Computed values

Task: estimate the HSE06 result for Ti2DyNaO6 in R3 (remark: 4f levels left out).
Answer: computed least direct gap 4.65 eV

Q: What does r²SCAN+rVV10 give for ScLuHo2S6 in R3?
A: The density is 5.26 g/cm³ and the energy above competing phases is 35 meV/atom.

Q: What does r2SCAN give for ThTe2I2 in P-1?
A: The hole mass in the heaviest direction is 21.44 mₑ, the holes' distance to the next band at their edge is 0.34 eV, the electrons' least distance to the next band, among the states near their edge is 0.28 eV, the holes' least distance to the next band, among the states near their edge is 0.24 eV and the mean hole mass within the layers in r2SCAN is 2.59 mₑ.

Q: What does PBEsol give for AlB2-type VB2 (at 15 GPa)?
A: The density of states within about 0.2 eV of the Fermi level is 0.364 states/eV per atom, the mean Fermi velocity is 5.331 10⁵ m/s, the Drude plasma energy (mean over directions) is 6.439 eV, the Drude plasma energy (in the basal plane) is 6.151 eV, the Drude plasma energy (along c) is 6.980 eV and the resistivity times mean free path, ρλ (mean over directions) is 6.874 10⁻¹⁶ Ω m².

Task: estimate the r²SCAN+U result for WMn2CoO6 in R3.
Answer: density 6.61 g/cm³

Task: estimate the LDA result for Ga2InSb3 in Imm2.
Answer: lowest optical phonon at the zone centre (negative if imaginary) 44.84 cm⁻¹

Task: estimate the r2SCAN result for AlSrHO2 in P4/mmm.
Answer: volume 10.5 Å³ per atom

Q: What does r2SCAN give for AuCuPdLi in P4/nmm?
A: The density is 11.14 g/cm³, the energy above competing phases is 36 meV/atom, the cohesive energy is 3.56 eV/atom and the states at Fermi level is 0.24 per eV per atom.

Experimentally, CoF2 (P42/mnm) has a volume of 11.68 Å³/atom (diffraction).
Task: estimate the r²SCAN+U result for fluorite-type CoF2.
Answer: volume 10.3 Å³ per atom

Task: estimate the PBE result for neutral Cu_Au in L12 AuCu3 (32-atom cell, Cu-rich).
Answer: formation energy 0.15 eV

Task: estimate the r2SCAN result for Cu2Li2O3 in P4/mmm.
Answer: largest atomic moment 0.43 μB, magnetisation 0.00 T, size of the spin polarisation at Fermi level 0.0 % and lead of parallel spins over the best other order -28 meV per magnetic atom

Measurements on NiAl (Pm-3m) find a shear modulus of 71.5 GPa (B2, 298 K), a Young's modulus of 184 GPa (B2, 298 K), a C11 of 211.5 GPa (single crystal), a C12 of 135.4 GPa (single crystal) and a C44 of 116 GPa.
Task: estimate the PET-OMAD-S (machine-learned potential) result for CsCl-type NiAl.
Answer: shear modulus (Hill average) 61.54 GPa, Young's modulus (Hill average) 163.1 GPa, elastic constant C11 187.7 GPa, elastic constant C12 139.6 GPa, elastic constant C44 113.2 GPa and highest zone-centre vibration of the computed cell 332.1 cm⁻¹

Task: estimate the LDA result for GaIn3Se2S2 in P3m1.
Answer: hole mass (harmonic mean over directions) 0.141 m_e

Task: estimate the r²SCAN+rVV10 result for ScAgCs2Cl6 in Fm-3m.
Answer: density 3.75 g/cm³, energy above competing phases -19 meV/atom and cohesive energy 3.86 eV/atom

Task: estimate the r2SCAN result for lonsdaleite Si (+3% biaxial strain in the (0001) plane, other dimensions held).
Answer: mean distance to the nearest neighbour 2.390 Å, shortest distance from Si to its first shell of neighbours 2.390 Å and longest distance from Si to its first shell of neighbours 2.406 Å

Q: What does PBE give for BiZnCs in P213?
A: The magnetic moment is 0.00 μB per atom.